Calculated properties

crystal  symmetry  case  measured  functional  computed bandgap energy [eV]
In$_{2}$Cu$_{6}$N  #225  -  -  DFT-HSE06  0.00
InCo$_{4}$O$_{8}$  #12  -  -  DFT-HSE06  2.18
RbTlO  R3m  -  -  DFT-HSE06  1.91
Lu$_{2}$Ge$_{2}$O$_{7}$ (lutetium digermanate)  #12  -  -  DFT-HSE06  5.74
Eu2TeF2  I4/mmm  -  -  DFT-r2SCAN  0.50
ordered PbSn$_{2}$Mg$_{0.5}$Cd$_{0.5}$Te$_{4}$  #69  -  -  DFT-HSE06  0.00
ordered PbSn$_{0.5}$Ge$_{0.5}$S$_{2}$  #160  -  -  DFT-HSE06  0.67
Cr$_{3}$Mn$_{2}$Co$_{3}$O$_{16}$  #8  -  -  DFT-HSE06  2.03
indium monoantimonide-I  -  (111)-plane biaxial strain: +3%  unstrained InSb (ZnS type, F-43m): band gap 0.17 eV (298 K)  DFT (LDA)  0.00
Sr$_{2}$TlIO$_{6}$  #146  -  -  DFT-HSE06  3.67
cubic yttrium(III) oxide  #206  -  band gap 5.6 eV (approximate)  DFT-HSE06  5.65
diopside (calcium magnesium disilicate)  -  -  -  HSE06+D3  7.20
SnB$_{2}$O$_{3}$H$_{2}$  #157  -  -  DFT-HSE06  3.57
CoO$_{2}$ (cobalt(IV) oxide)  #12  -  -  DFT-HSE06  2.11
Ba3HfTa4O15  Pc  -  -  DFT-r2SCAN  2.91
ringwoodite (dimagnesium silicate)  -  -  Mg2SiO4 (forsterite, Pnma): band gap 7.8 eV  DD-r2SCANH  9.20
CuTiHf(110) surface  #129  8.6 Å thick  -  DFT-r2SCAN  0.00
Ba3La4O9  R3  -  -  PBE0  5.12
YPd6Sn4  P-6m2  -  -  DFT-r2SCAN  0.00
H$_{2}$Si$_{2}$O$_{3}$ (hydridosilsesquioxane)  #150  -  -  DFT-HSE06  8.32
SnTiS$_{4}$  #82  -  -  rSCAN  1.26
FeMn$_{2}$CoN$_{4}$  #82  -  -  DFT-HSE06  0.00
KBiW$_{2}$O$_{8}$ (potassium bismuth double tungstate)  #15  -  -  DFT-HSE06  3.90
Cd$_{6}$S$_{4}$SeTe  #8  -  -  DFT-HSE06  1.21
PbSnO$_{3}$ (lead metastannate)  #140  (001)-plane biaxial strain: +1.5%, cell clamped out of plane  unstrained PbSnO3 (Fd-3m): band gap 2.8 eV (powder, UV-vis diffuse reflectance)  DFT-HSE06  2.79
La$_{4}$BBr$_{5}$  #12  -  -  DFT-HSE06  0.00
Nb$_{2}$LaFr$_{3}$O$_{8}$  #164  -  -  DFT-HSE06  5.64
Ni$_{3}$Mn$_{8}$Nb  #156  -  -  PBEsol+DMFT  0.00
CdLi$_{2}$SiSe$_{4}$  #31  -  -  DFT-r2SCAN  2.46
ordered Sc$_{0.5}$Ga$_{0.25}$Al$_{0.25}$N  #123  (001)-plane biaxial strain: -1.2%  -  DFT-HSE06  1.51
ZnW$_{2}$Ti$_{3}$(110) surface  #123  4.5 Å thick  -  DFT-PBEsol  0.00
Ni$_{4}$Zr$_{2}$HfGe$_{4}$  #71  uniaxially strained by -0.5% along [100]  -  DFT-r2SCAN  0.00